With PET-MAD-S 1.6 (machine-learned potential), we obtain for SnLiH (space group P2_1/m, #11) an atomic volume of 17.4 Å^3/atom.

Calculations on Al3ZnSc2 (space group P6_3/mmc, #194) with MACE-MPA-0 (machine-learned potential) yield an atomic volume of 17.8 Å^3/atom.

Calculations on CrMo2Si (space group Ama2, #40) with r²SCAN yield an atomic volume of 13.7 Å^3/atom.

When W2Nd2O9 (P21/c) is measured, the volume is 12.76 Å³/atom (290 K, diffraction). Calculations on W2Nd2O9 (space group P-1, #2) with PBEsol yield an atomic volume of 12.8 Å^3/atom.

With PET-MAD-S 1.6 (machine-learned potential), we obtain for HgNa2F5 (space group P4/mmm, #123) an atomic volume of 17.8 Å^3/atom.

Calculations on CrCs2BrCl5 (space group Fmm2, #42) with r²SCAN+U+rVV10 yield an atomic volume of 29.1 Å^3/atom.

Calculations on Ti6CsO6N3 (space group P-31m, #162) with PBEsol yield an atomic volume of 13.5 Å^3/atom.

With PET-OMat-S (machine-learned potential), we obtain for PtRh2ScB (space group P4/mmm, #123) an atomic volume of 14.3 Å^3/atom.

Calculations on TiRuZnSn (space group I-4m2) with LDA yield an atomic volume of 15.1 Å^3/atom.

With PET-OMAD-S (machine-learned potential), we obtain for InGa2Al2BAs6 (space group Cm) an atomic volume of 22.0 Å^3/atom.

With r²SCAN+U, we obtain for UNa3F7 (space group Cm, #8) an atomic volume of 15.2 Å^3/atom.

With r²SCAN+rVV10, we obtain for SrCs2I2Cl2 (space group I4/mmm, #139) an atomic volume of 43.1 Å^3/atom.

With r²SCAN+U, we obtain for MgPdV2O6 (space group P1) an atomic volume of 11.7 Å^3/atom.

With r²SCAN+rVV10, we obtain for Be2ZnS3 (space group Cmc2_1, #36) an atomic volume of 15.8 Å^3/atom.

With MACE-MPA-0+D3(BJ) (machine-learned potential), we obtain for GaCuMg2Se4 (space group I-4, #82) an atomic volume of 23.8 Å^3/atom.

With r²SCAN, we obtain for HfVTi2N4 (space group Pmm2) an atomic volume of 9.8 Å^3/atom.